Compound & Symmetry & Method & Result & measured \\
\hline
V₃Ga₂N & P4₁32 & PBEsol+DMFT & maximum dynamically screened moment of a d shell in the paramagnetic state 0.235 Bohr magnetons; maximum instantaneous local moment of a d shell 1.844 Bohr magnetons & - \\
half-Heusler lithium zinc phosphide & - & DFT-PBE & lattice constant a 5.753 Å & a = 5.779 Å (experimental value quoted from Pearson's Handbook) \\